{"formula": "SrLaCoO₄", "sg": "#4", "xc": "r²SCAN+U", "V/N [Å3/atom]": 13.4}
{"formula": "Y3Ag2Ir", "sg": "P-3m1", "xc": "LDA (VWN)", "density of electronic states g(E) within roughly 0.4 eV on either side of the Fermi level [states/eV per atom]": 0.645}
{"formula": "La₂GeSiSe", "sg": "#160", "xc": "r²SCAN+rVV10", "magnetic moment per atom [Bohr magnetons per atom]": 0.00}
{"formula": "Cu₃Zn", "sg": "#166", "case": "(112̄0) face, slab thickness = 7.6 Å", "xc": "WC", "density of electronic states g(E) within roughly 0.2 eV on either side of the Fermi level [states/eV per atom]": 0.294}
{"formula": "MgBeSiO₄", "sg": "#82", "xc": "PBE", "mass per unit volume [g/cm³]": 2.83, "energy relative to competing phases [meV per atom]": 39, "cohesive energy (E_coh) [eV/atom]": 5.93}
{"formula": "Al", "sg": "#225", "case": "under biaxial strain of +0.8% in the (111) plane", "xc": "PBEsol", "ab-plane electron-phonon resistivity at room temperature [μΩ cm]": 2.398, "ρc (phonon-limited, 300 K) [μΩ cm]": 2.488, "total EPC strength λ": 0.422, "average distance an electron travels between collisions at room temperature [nm]": 22.13, "observed": "unstrained Al (Fm-3m): resistivity 2.655 μΩ cm (293 K, 99.96% pure), electron–phonon coupling constant 0.42 (inversion of superconducting tunnelling spectra); unstrained Al (fcc, Fm-3m): resistivity 2.7 μΩ cm (bulk)"}
{"formula": "Ta₂VN₃", "sg": "#174", "xc": "MACE-MPA-0 (machine-learned potential)", "lowest optical-branch frequency at the BZ center (negative for an imaginary mode) [cm^-1]": 67.83}
{"formula": "LiAgGe₂Te₃", "sg": "#160", "xc": "r²SCAN+rVV10", "E_f [eV/atom]": -0.23}
{"formula": "Co2AsS3", "sg": "P21", "xc": "PBEsol", "E_f [eV/atom]": -0.53}
{"formula": "LiMg", "sg": "P4/mmm", "case": "1 + 1 superlattice", "xc": "PBEsol", "mass per unit volume [g/cm³]": 1.305, "mean nearest-neighbor separation [Å]": 2.956, "lattice parameter a [Å]": 3.422, "c-axis length [Å]": 3.395, "average distance between Mg and its 12 nearest neighbours [Å]": 3.107, "average distance between Li and its 12 nearest neighbours [Å]": 3.107}
{"formula": "LiSrN", "sg": "#62", "xc": "optB86b-vdW", "E_f [eV/atom]": -0.63}
{"formula": "Ba₂TiRuO₆", "sg": "#25", "case": "strained +0.75% in shear between [010] and [100]", "xc": "PBEsol", "density of electronic states g(E) within roughly 0.2 eV on either side of the Fermi level [states/eV per atom]": 0.393, "degree of spin polarisation around EF [%]": 9.35, "max. atomic spin moment ms [μ_B]": 0.196, "E_strained − E_unstrained [meV per atom]": 0.247, "shearing stress (τ) [GPa]": 0.833}